formula	symmetry	system	functional	remark	result	measured
a-Ga0.38In0.34Zn0.28O1.36	-	-	r2SCAN+rVV10	a learned potential made the glass	optical dielectric constant 4.01; ε_static 14.0	-
rubidium tetracyanoplatinate (Rb2Pt(CN)4)	Imma, orthorhombic	n-type carriers	HSE06+SOC	-	S at carrier concentration 1e+18 cm⁻³ and T = 900 K -648 μV/K; S at carrier concentration 1e+19 cm⁻³ and T = 900 K -450 μV/K; S at carrier concentration 1e+20 cm⁻³ and T = 900 K -257 μV/K; S at carrier concentration 1e+21 cm⁻³ and T = 900 K -73 μV/K	-
As3GaO9	Cc, monoclinic	-	r2SCAN	-	maximum thickness-shear-mode (TSM) coupling coefficient k² 1.0 %; highest e31,f under substrate clamping 0.19 C/m2; maximum piezoelectric energy-harvesting figure of merit (FOM) 0.56 GPa	-
F9K3Li2Rh	P-3m1, trigonal	-	r2SCAN	-	electron DOS effective mass 7.5 m0; CB effective density of states at 300 K 5.1e+20 cm^-3; CB1–CB2 separation within the CBM spin channel 2.46 eV; E_CBM(opposite spin) − E_CBM 2.29 eV; valence-band hole effective mass 17 m0; effective hole mass for density of states calculations 13 m0	-
ordered SrSe0.8S0.2	I4/mmm, tetragonal	at 600 K	r2SCAN+rVV10	-	frequency below which phonons contribute 50% of κL 65 cm^-1; frequency below which phonons contribute 90% of κL 119 cm^-1	-
MnO4Sn2	P42/mbc, tetragonal	-	HSE06	not the ground state	largest local magnetic moment (spin contribution) 2.781 μB	-
AgF6PSe3	C2/m, monoclinic	-	HSE06	-	calculated electronic band gap of a single layer 2.72 eV	-
Al4Ca2NiSn2	I4/mmm, tetragonal	-	r2SCAN	-	calcium electric field gradient (Vzz) 1.14 ×10²¹ V/m²; EFG asymmetry parameter η at the Ca site 0.00; Ca NQCC (absolute value) 1.12 MHz; highest ν_NQR(Ca) 0.240 MHz; nickel electric field gradient (Vzz) -1.50 ×10²¹ V/m²; EFG asymmetry parameter η at the Ni site 0.00	-
orthorhombic zinc germanium nitride	Pna21, orthorhombic	-	G₀W₀@r2SCAN (with r2SCAN's spin-orbit coupling added)	-	calculated minimum direct band gap (G0W0+SOC) 3.45 eV; smallest vertical gap minus band gap by single-shot GW including spin-orbit effects 0.00 eV	-
tantalum oxytrifluoride (TaOF3)	P42/mnm, tetragonal	-	r2SCAN+rVV10	-	O NQCC (absolute value) 0.999 MHz; highest ν_NQR(O) 0.293 MHz	-
CaRhSr3	C2/m, monoclinic	-	r2SCAN	-	imaginary part of the interband dielectric function at 0.5 eV 54; imaginary part of the interband dielectric function at 0.75 eV 45; imaginary part of the interband dielectric function at 1 eV 31; imaginary part of the interband dielectric function at 1.25 eV 17; imaginary part of the interband dielectric function at 1.5 eV 12; imaginary part of the interband dielectric function at 2 eV 7.3	-
InNbO8Te2	Pca21, orthorhombic	-	r2SCAN	-	hole mass parallel to the c-axis 1.4 m0; effective hole mass parallel to a 1.5 m0	-
(10-10)-oriented Al3Ca3Ge2Pd surface	P-62m, hexagonal	18.0 Å film	HSE06	-	electronic density of states near the Fermi level (within about 0.2 eV) 0.405 states/eV per atom	-
AsIr2O5	Pnma, orthorhombic	-	r2SCAN	-	magnetization M 0.00 Bohr magnetons per atom	-
AgCd2InS4	Cm, monoclinic	-	HSE06	-	electronic dielectric constant 5.52; refractive index (RI) 2.35; optical birefringence 0.019; optical reflectivity at photon energies below Eg 0.162; electronic part of the polarisability (αel) 28.3 Å³ per formula unit	-
SrCuAs	P-6m2	(11-20) surface, 10.4 Å film	HSE06	doubtful: this k-mesh is coarse for a metal	conduction band minimum below the vacuum level 2.96 eV	-
La4LiNiO8	Cmmm, orthorhombic	-	r2SCAN+U	-	C11 246 GPa; C12 105 GPa; C13 93.6 GPa; C22 282 GPa; C23 101 GPa; C33 214 GPa	-
magnesium telluride (MgTe)	P42/mnm, tetragonal	+1% uniaxial strain along [100], other dimensions held	RS-DDH	-	photon energy at which the absorption coefficient reaches 10 μm⁻¹ 4.335 eV; reflectivity R(λ = 589 nm) 15.24 %; refractive index at 589 nm 2.281; imaginary part of the refractive index at 589 nm 0.000; refractive index at 193 nm 2.227; imaginary part of the refractive index at 193 nm 2.122	-
SmAgSi	P-62m	(11-21) surface, ending in 2 Si over 2 Sm	r2SCAN	-	E_vac − EF 3.81 eV	-
(10-2)-oriented monoclinic MnS4Sb2 surface	-	Sb termination above S, S, S and S	r2SCAN+rVV10	-	perpendicular relaxation of the outermost antimony atoms away from the slab's central plane -0.07 Å	-
Ag8SnSe6	Pmn21	-	r2SCAN+D3	it relaxed far from the starting structure	calculated band gap 0.38 eV	band gap 0.83 eV (optical absorption edge)
BaGaHSn	P3m1, trigonal	-	r2SCAN	-	per-axis rms displacement of Ba atoms from equilibrium at 0 K 0.041 Å; per-axis rms displacement of Ga atoms from equilibrium at 0 K 0.045 Å; per-axis rms displacement of Sn atoms from equilibrium at 0 K 0.040 Å; per-axis rms displacement of H atoms from equilibrium at 0 K 0.141 Å	-
CoSn2Ta6	P31m, trigonal	neutral Ta on the Sn site (TaSn), 27-atom cell	HSE06	-	electronic density of states near the Fermi level (within about 0.4 eV) 0.487 states/eV per atom	-
Fe7Co	Im-3m	-	PBEsol	-	ωp for majority-spin electrons 4.9 eV; majority-spin density of states at the Fermi level 0.69 per eV per atom; λ (majority spin) 0.24; spin-resolved λtr for the majority channel 0.29; minority-spin plasma energy 3.5 eV; N(EF) for minority spin 0.29 per eV per atom	-
Ni2Sc2O7	Fd-3m	-	r2SCAN+SOC	-	VB spin splitting 0.00 meV; valence-band spin-splitting coefficient α 0.00 eV Å; spin-orbit-induced spin splitting in the conduction band 0.00 meV; conduction-band spin-splitting constant α 0.00 eV Å	-
Bi2CuO12Se4	P21/c, monoclinic	-	r2SCAN+U	-	magnetic moment at the Cu site 0.70 μB	-
CuSnO(AsO4)	C2/c	119Sn Mössbauer spectrum	r2SCAN	-	tin isomer shift referenced to SnO2 or CaSnO3 0.09 mm/s; ΔEQ(Sn) 1.22 mm/s; tin electric field gradient (Vzz) -14.3 ×10²¹ V/m²; EFG asymmetry parameter η at the Sn site 0.42	-
Al2WZn	I-4m2, tetragonal	+2% biaxial strain in the (001) plane	SOGGA	-	lowest zone-centre optic mode frequency (negative when imaginary) 141.7 cm^-1	-
Li4FeO4	P-1	-	r2SCAN+U	-	nearest-neighbour bond length d(Fe–O) 1.77 Å; nearest-neighbour bond length d(Li–O) 1.93 Å	-
LaOS	Cmce, orthorhombic	at 600 K	r2SCAN	-	κL along a 1.9 W/m-K; lattice thermal conductivity along the b axis 3.6 W/m-K; lattice thermal conductivity along [001] 3.5 W/m-K	-
aluminum phosphate (AlPO4)	Cc, monoclinic	-	DD-RSH-CAM	-	calculated band gap 10.80 eV	AlPO4 (phase not stated): optical gap 8.1 eV
Be2SnTe5Zn2	Imm2, orthorhombic	-	HSE06	-	lattice parameter along the a axis 4.181 Å; cell parameter along the b axis 23.51 Å; c-axis length 5.744 Å; crystal density 5.325 g cm⁻³; mean nearest-neighbour distance 2.562 Å	-